Computed values

When monoclinic TiNa2O3 [No. 15] (-0.5% uniaxial strain parallel to [001]) is calculated with GGA-PBEsol, the computed band-gap energy is 3.37 eV. When B6P [R-3m] is calculated with HSE, the computed band-gap energy is 3.49 eV. In experiments on it, the band gap is 3.4 eV (rhombohedral, 298 K, indirect). We ran r²SCAN on orthorhombic PdZrP [No. 62] and found that its computed band-gap energy is 0.00 eV. When hexagonal LiNa2Sb [No. 194] is calculated with r2SCANh, the computed band-gap energy is 1.66 eV. When hexagonal HgK6TeSe3 [No. 186] is calculated with r2SCAN+rVV10, the computed band-gap energy is 1.53 eV. We ran HSE on monoclinic PbCN2 [No. 12] and found that its computed band-gap energy is 2.24 eV. When orthorhombic CaSO4 [No. 63] is calculated with r²SCAN, the computed band-gap energy is 6.33 eV. When inverse spinel TiMg2O4 [No. 74] is calculated with GW (G0W0 from r2SCAN), the computed band-gap energy is 5.22 eV. We ran r2SCAN+rVV10 on orthorhombic AuKTe [No. 51] and found that its computed band-gap energy is 1.70 eV. We ran PBE0 on hexagonal Ba2KPCl2 [No. 187] and found that its computed band-gap energy is 2.72 eV. We ran HSE on orthorhombic Zr3GeO8 [No. 38] and found that its computed band-gap energy is 4.08 eV. We ran PBE+SOC on rock-salt RbF and found that its computed band-gap energy is 5.78 eV. As measured, RbF (Fm-3m) has a band gap of 10.35 eV (NaCl structure). We ran HSE on monoclinic ordered Sn0.0625Si0.25Ge0.6875 [No. 6] (+2% (010) biaxial strain, out-of-plane dimension fixed) and found that its computed band-gap energy is 0.50 eV. When orthorhombic GeS [No. 62] is calculated with DFT-LDA, the computed band-gap energy is 1.00 eV. Measurements on it find a band gap of 1.59 eV (single crystal, room-temperature absorption). When rhombohedral Cr3ScS6 [No. 146] is calculated with r²SCAN, the computed band-gap energy is 0.87 eV. We ran GW (G0W0 from PBE) on antifluorite Na2Se (under 1 GPa pressure) and found that its computed band-gap energy is 3.79 eV. We ran rev-vdW-DF2 on MgBeBr4 [Cmcm] and found that its computed band-gap energy is 3.10 eV. When tetragonal Ti2Y2O5S2 [No. 139] is calculated with GW (G0W0 from r2SCAN), the computed band-gap energy is 2.59 eV. Measurements on Ti2Y2O5S2 (I4/mmm) find a band gap of 1.9 eV. We ran r²SCAN on CuBeP [P4/nmm] and found that its computed band-gap energy is 0.77 eV. When orthorhombic TiZrPbSrO6 [No. 25] is calculated with PW91, the computed band-gap energy is 2.28 eV. We ran revTPSS on rhombohedral GaF3 and found that its computed band-gap energy is 5.24 eV. When GaF3 (R-3c) is measured, the band gap is 9.8 eV. We ran HSE on rhombohedral SnKI3 [No. 148] and found that its computed band-gap energy is 3.32 eV. When antifluorite Be2C (+1.6% uniaxial strain parallel to [111]) is calculated with GW (G0W0 from PBE), the computed band-gap energy is 1.91 eV. When cubic ZnTe [No. 216] is calculated with PBE0, the computed band-gap energy is 2.98 eV. As measured, it has a band gap of 2.26 eV (cubic, 300 K). We ran r²SCAN on monoclinic CrPAs [No. 12] (shear strain of +4.5% between the [010] and [001] directions) and found that its computed band-gap energy is 0.00 eV. When CrP4 [C2/c] is calculated with r²SCAN, the computed band-gap energy is 0.00 eV. We ran r2SCAN+rVV10 on monoclinic Cr2GeSe4 [No. 12] and found that its computed band-gap energy is 0.15 eV. When cubic ordered Zn0.75Cd0.25Te [No. 215] is calculated with HSE06+D3(BJ), the computed band-gap energy is 2.01 eV. When tetragonal InRh2Np2 [No. 127] is calculated with r²SCAN, the computed band-gap energy is 0.00 eV. When monoclinic InBi2SbS2Te4 [No. 6] is calculated with DFT-LDA, the computed band-gap energy is 0.29 eV. We ran WC on tetragonal Rb2IF [No. 123] and found that its computed band-gap energy is 3.99 eV. We ran HSE on trigonal ScLiCs2I6 [No. 164] and found that its computed band-gap energy is 3.27 eV.